| Formula | Symmetry | Case | experimental value | Method | Remark | Result |
|---|---|---|---|---|---|---|
| Ca2Pd3Au4 | Fmmm | - | - | r²SCAN | - | bare intraband plasma frequency ħω_p 4.32 eV; lowest principal unscreened plasma frequency 4.05 eV; plasmonic figure of merit −ε′/ε″ at 633 nm 0.42; solar energy absorption of an opaque layer 38 %; visible light transmission (VLT) through a 10 nm film 27 %; spectral width of the indefinite-permittivity range 0.00 eV |
| Sc2Fe3Ir | R-3m | - | - | r²SCAN | - | elastic modulus c11 239 GPa; elastic modulus c12 90.1 GPa; elastic modulus c13 90.4 GPa; elastic modulus c33 284 GPa; elastic modulus c44 83.7 GPa; elastic modulus c14 18.6 GPa |
| cubic Y2O3 | Ia-3 | Y vacancy | - | HSE | the host may rearrange around v_Y(+2); the host may rearrange around v_Y(+1); a lower state of v_Y(+2) may be missing | trap level E_t − E_v (+2/+1) 0.68 eV; trap depth E_c − E_t (+2/+1) 4.98 eV |
| Ag2VPO6 | C2/m | at 4 GPa | Ag2VPO6 (C2/m) at ambient pressure: volume = 12.33 Å³/atom (diffraction) | GGA-PBEsol | - | volume per atom 11.5 Å³ per atom |
| La4InSi3 | Pmm2 | - | - | r²SCAN | - | number of electrons in occupied 5d states per La atom 2.2; band center ε_5d − E_F of occupied La states -1.72 eV; number of electrons in occupied 4f states per La atom 0.1; band center ε_4f − E_F of occupied La states -1.45 eV; number of electrons in occupied 5s states per In atom 1.1; band center ε_5s − E_F of occupied In states -5.53 eV |
| C28H34CuN4O6 | P-1 | - | - | HSE | - | maximum absolute site-projected moment within Cu spheres 0.73 μ_B |
| BaSr2UN4 | Fmm2 | - | - | r²SCAN | - | K_0 77 GPa |
| AgCd2AlTe4 | I-42m | Ag on Cd's site, in the growth that favours it most | - | r2SCAN+rVV10 with HSE06 band edges | - | formation energy with the Fermi level at midgap 0.05 eV |
| RhSbP | P21/c | mobile electrons | - | r2SCAN with spin–orbit coupling | The undoped crystal's own electrons and holes change the coefficient by 10 μV/K or more up to 10¹⁹ per cm³ at 600 K and up to 10²⁰ at 900 K, and the second set's often at heavier doping and lower temperature too. Those values, of which some even have their sign reversed, hang on the gap, and on giving electrons and holes the same relaxation time. r2SCAN usually makes a gap too narrow. HSE06 gives these bands a gap of 0.71 eV | maximum power factor per unit relaxation time (PF/τ) for Seebeck magnitudes ≥ 100 μV/K at 300 K 24 ×10¹⁰ W/(m K² s) |
| Hf5Ag3N | P63/mcm | no spin | - | r²SCAN | - | theoretical density 12.67 g/cm3; cohesive energy of the solid 5.40 eV per atom; DOS at E_F 0.804 per eV per atom |
| CeCuNTe | P4/nmm | - | - | r²SCAN | - | hole effective mass m_h* in the (001) plane 0.46 mₑ; m*_h,∥c 1.0 mₑ |
| CaPtO3 | Cmcm | temperature: 300 | - | Boltzmann equation in PET-MAD, on a structure that the potential relaxed and DFT didn't | - | direction-averaged lattice thermal conductivity at 300 K from the phonon BTE with a machine-learning interatomic potential 28.22 W m⁻¹ K⁻¹; mean phonon thermal conductivity κ_ph at 300 K for isotopically pure material (Boltzmann transport, machine-learned force field) 28.65 W m⁻¹ K⁻¹; average phonon linewidth-to-frequency ratio at 300 K from the Boltzmann transport equation with a machine-learned interatomic potential 0.70 %; relative coherence contribution to the lattice thermal conductivity at 300 K (BTE, machine-learned potential) 1.00 %; proportion of heat-carrying phonon scattering due to 4-phonon interactions at 300 K (Peierls-Boltzmann equation, machine-learning force field) 5.0 %; mean free path above which phonons carry half of the heat at 300 K (Boltzmann transport, machine-learned potential) 49.2 nm |